Simulation summary

With r2SCAN + SOC, we obtain for n-type carriers in PbTa2V2O11 (R-3m) a thermoelectric power at 300 K and a carrier density of 1e+18 cm⁻³ of -523 uV/K, a thermoelectric power at 300 K and a carrier density of 1e+19 cm⁻³ of -328 uV/K, a thermoelectric power at 300 K and a carrier density of 1e+20 cm⁻³ of -154 uV/K and a thermoelectric power at 300 K and a carrier density of 1e+21 cm⁻³ of -86 uV/K.
With r²SCAN, we obtain for Pb3TiO6 (Cmc2_1) a crystal density of 8.21 g/cm³.
Calculations on BaIn2Te4 (I422) with r²SCAN yield a compression modulus of 22 GPa.
With r2SCAN with HSE06 band edges, we obtain for c-BN(001) covered by NiBi2 (remark: this method failed its lab check) an n-type barrier height of 2.64 eV and a p-type barrier height of 3.14 eV.
Calculations on PdC4N2H6Br2 (P21/c) with HSE06 yield a calculated energy gap of 3.62 eV.
Calculations on Ag5Zn2 (C2/c) with r²SCAN yield an EFG tensor eigenvalue Vzz for Zn of 0.73 ×10²¹ V/m², a ηQ(Zn) of 0.75, a magnitude of e²qQ/h at the Zn site of 2.14 MHz and a highest-frequency Zn NQR line of 0.591 MHz.
Calculations on CH5NO2 (Pc) (P = 4 GPa) with HSE06+BSE yield a lowest direct exciton binding energy of 3.012 eV and a refractive index at 589 nm including excitonic effects of 1.660.
With r2SCAN+rVV10, we obtain for ordered PtTe1.5Se0.5 (C2/m) an intensity reflection coefficient at 450 nm of 62 %, an intensity reflection coefficient at 550 nm of 60 %, an intensity reflection coefficient at 633 nm of 59 % and an intensity reflection coefficient at 650 nm of 59 %.
Calculations on V2MnFe (P4/mmm) with r²SCAN yield an elastic stiffness constant C11 of 241 GPa, an elastic stiffness constant C12 of 47.1 GPa, an elastic stiffness constant C13 of 45.9 GPa, an elastic stiffness constant C33 of 238 GPa, an elastic stiffness constant C44 of 96.2 GPa and an elastic stiffness constant C66 of 99.2 GPa.
Calculations on BaBi2Mo4O16 (C2/c) with r²SCAN yield a calculated energy gap of 3.26 eV.
Calculations on Ac4FeOS6 (Cm) with r²SCAN yield a net magnetization of 0.00 Bohr magnetons per atom.
Calculations on ordered Zn0.5Cd0.25Hg0.25Te0.75Se0.25 (Cm) with r²SCAN yield an electron effective mass m* of 0.07 m0.
With r2SCAN with HSE06's shift, we obtain for amorphous Se66Te19Ge10Sb5 (remark: a learned potential made the glass; this method failed a lab check: Tauc gap, between like materials) a calculated optical gap E_opt from Tauc extrapolation of 1.020 eV.
Calculations on SrAu3In3 (Pmmn) with r²SCAN yield a phonon cutoff frequency of 160 1/cm, a mean phonon frequency of 89 1/cm, a first-moment Debye temperature of 171 K, a width of the widest forbidden frequency range between phonon bands of 0 1/cm, a ZPE of 16.5 meV/atom and a heat capacity per unit mass at constant volume and 298 K of 0.168 J/(g K).
With PBEsol+DMFT at 600 K with a fixed double counting, we obtain for NbMnCo (Imma) (double counting: fixed, kelvin: 600) a smaller of the magnetic-ion shares of the valence and conduction band edge states in DMFT, taken as 0 when no gap exists or a wide band sets it of 0.00 %.
Calculations on Fe14GaSi (P4/mmm) with r²SCAN yield a minimum Fe–Fe interatomic distance of 2.47 Å, a nearest-neighbour bond length d(Fe–Ga) of 2.48 Å and a nearest-neighbour bond length d(Fe–Si) of 2.48 Å.
Calculations on C12H12MnN10O2S2 (P2_1/c) with r2SCAN+rVV10 yield a ⟨V_Bader⟩(Mn) of 10.1 Å3, a ⟨V_Bader⟩(C) of 9.2 Å3, a ⟨V_Bader⟩(O) of 18.7 Å3, a ⟨V_Bader⟩(N) of 15.0 Å3, a ⟨V_Bader⟩(H) of 4.7 Å3 and a ⟨V_Bader⟩(S) of 31.1 Å3.
With HSE06 + SOC, we obtain for electrons in GaH2P3O10·2H2O (P2/c) a thermoelectric power at 300 K and a carrier density of 1e+18 cm⁻³ of -407 uV/K, a thermoelectric power at 300 K and a carrier density of 1e+19 cm⁻³ of -216 uV/K and a thermoelectric power at 300 K and a carrier density of 1e+20 cm⁻³ of -69 uV/K.
Calculations on ordered Hg0.5Zn0.5Se (Cm) with HSE06 + SOC yield an intrinsic carrier concentration ni at T = 600 K of 2.5e+15 per cm³ and an intrinsic carrier concentration ni at T = 900 K of 8.2e+16 per cm³.
With HSE06+BSE, we obtain for CsScO2 (P4/nmm) a lowest direct exciton binding energy of 0.957 eV, a lowest dipole-allowed exciton energy of 4.200 eV and a refractive index at 589 nm including excitonic effects of 1.941.
With r2SCAN+rVV10, we obtain for BaAsF (C2/m) an EFG tensor eigenvalue Vzz for Ba of -4.71 ×10²¹ V/m², a ηQ(Ba) of 0.16, a magnitude of e²qQ/h at the Ba site of 26.9 MHz, a highest-frequency Ba NQR line of 13.5 MHz, an EFG tensor eigenvalue Vzz for As of -26.1 ×10²¹ V/m² and a ηQ(As) of 0.18.
Calculations on Sn(100) on MnP-type PtSi(210) with r2SCAN+rVV10 yield a work of interfacial separation per unit area of 1.49 J m⁻², a work of adhesion (capped at twice the metal surface energy) of 1.19 J m⁻², a Young's contact angle of 0 degrees and an equilibrium interface separation deq of 1.97 Å.
Calculations on MgZr(SO4)3 (R-3) with a hybrid's calculation of manganese's light (HSE06 ΔSCF on r2SCAN+U's structure, scaled to measurement) yield an emission energy Eem of Mn²⁺ of 2.119 eV.
Calculations on VO(SeO3)·H2O (P-1) with r2SCAN+U+rVV10 shifted to the HSE06 gap yield a n(0) of 1.90, an optical dielectric constant of 3.61, a refractive index n (λ = 589 nm) of 1.94, an optical birefringence (λ → ∞) of 0.198, a birefringence at 589 nm of 0.210 and an Abbe number of 33.